Simulation summary

* Ca$_{2}$Ni$_{3}$Sn$_{2}$ (space group Pmma): r²SCAN interband ε2 (0.5 eV) 51, interband ε2 (0.75 eV) 31, interband ε2 (1 eV) 31, interband ε2 (1.25 eV) 29, interband ε2 (1.5 eV) 21, interband ε2 (2 eV) 14
* Mn3(PO4)2 (space group P21/c): r²SCAN+U formation energy -2.43 eV/atom; vs observed: Mn3(PO4)2 (phase not stated): formation enthalpy -3066 kJ/mol (298 K)
* HgCd3Se4 (space group P-43m), Cd on Hg's site, in the growth that favours it most: r²SCAN+rVV10 with HSE06 band edges formation energy with Fermi level at valence band top (charge 0) -0.06 eV
* BaBi$_{2}$Se$_{4}$ (space group Cmcm): r²SCAN + spin-orbit coupling (remark: The undoped crystal's own electrons and holes change the coefficient by 10 μV/K or more up to 10¹⁹ per cm³ at 600 K and up to 10²⁰ at 900 K, and the second set's often at heavier doping and lower temperature too. Those values, of which some even have their sign reversed, hang on the gap, and on giving electrons and holes the same relaxation time. r2SCAN usually makes a gap too narrow. HSE06 gives these bands a gap of 0.38 eV) undoped Seebeck coefficient with scattering by density of states (300 K) -418 μV/K, undoped Seebeck coefficient with scattering by density of states (600 K) -208 μV/K, undoped Seebeck coefficient with scattering by density of states (900 K) -139 μV/K
* KSrCrO$_{4}$ (space group Pnma): r²SCAN+U energy above hull 6 meV/atom, density 3.79 g/cm³
* HoCuSi (space group P6$_{3}$/mmc): r²SCAN (remark: metallic, and in good metals electrons carry most of the heat) bulk over shear modulus 1.63, longitudinal sound speed 4.92 km/s, transverse sound speed 2.86 km/s, mean sound speed 3.17 km/s, Debye temperature 359 K, minimum lattice thermal conductivity 0.86 W/(m K)
* Sc2PS (space group R-3m): r²SCAN bulk modulus 102 GPa
* BaCa$_{4}$Se$_{5}$ (space group C2/m): r²SCAN+rVV10 bulk modulus 50 GPa
* Pd$_{2}$AgSn (space group P4/mmm): optPBE-vdW (remark: doubtful: it relaxed to a cell whose proportions differ from the given one's by over 8%) density of states within about 0.2 eV of the Fermi level 0.451 states/eV per atom, mean Fermi velocity 5.757 10⁵ m/s
* PtNi$_{5}$ (space group P$\bar{6}$m2), under biaxial strain of +0.75% in the (0001) plane: HSE06 density of states within about 0.2 eV of the Fermi level 0.255 states/eV per atom, spin polarisation near the Fermi level 0.87 %, largest spin moment on one atom 1.329 μB
* diamond(001) with a FeNi$_{3}$ overlayer: r²SCAN with HSE06 band edges (remark: this method failed its lab check) electron barrier 4.47 eV, hole barrier 0.83 eV
* Pd5PtAg4 (space group P4/mmm): r²SCAN net magnetic moment 0.09 μB/atom
* TiAl (titanium aluminide) (space group Pmma): r²SCAN states at the Fermi level 0.54 per eV per atom
* V2CrMn (space group Fm-3m), neutral N interstitial, 32-atom cell: r²SCAN density of states within about 0.4 eV of the Fermi level 0.627 states/eV per atom
* Ba2HgS5 (space group Pnma), on the r2SCAN+rVV10 structure: r²SCAN0 calculated band gap 3.54 eV
* KCd$_{2}$F$_{5}$ (100) surface (space group Immm), 7.0 Å thin film: HISS surface electron affinity 2.67 eV
* LiV(PO4)F (space group P-1): HSE06 calculated least direct gap 3.21 eV
* Ag2Zn5Ga4 (space group C2/m): r²SCAN states at the Fermi level 0.30 per eV per atom
* YMoN$_{3}$ (space group Pmc2$_{1}$): r²SCAN vibrational free energy (50 K) 72 meV/atom, vibrational free energy (100 K) 70 meV/atom, vibrational free energy (200 K) 61 meV/atom, vibrational free energy (298 K) 45 meV/atom, vibrational free energy (600 K) -39 meV/atom, vibrational free energy (1000 K) -205 meV/atom
* Pt$_{5}$GeSb (space group P4/mmm): r²SCAN electrons per atom (filled shells, Sb 5s) 1.7, band centre from the Fermi level (filled shells, Sb 5s) -10.50 eV, electrons per atom (filled shells, Sb 5p) 3.1, band centre from the Fermi level (filled shells, Sb 5p) -5.84 eV
* defect chalcopyrite cadmium indium telluride, after r2SCAN+rVV10 structural relaxation: evGW0 calculated band gap 1.96 eV; vs observed: band gap 1.26 eV
* PbCd3S4 (space group Cm): MACE-MPA-0 (machine-learned potential) lowest optical phonon at the zone centre (negative if imaginary) 26.16 cm⁻¹
* LaCo$_{4}$Si (space group Cmmm): r²SCAN volume 14.7 Å³/atom
* CsNpSe$_{2}$F (space group P2$_{1}$/m): r²SCAN+rVV10 energy above hull 12 meV/atom, cohesive energy 4.65 eV/atom, density 5.74 g/cm³, formation energy with spin-orbit coupling -2.213 eV/atom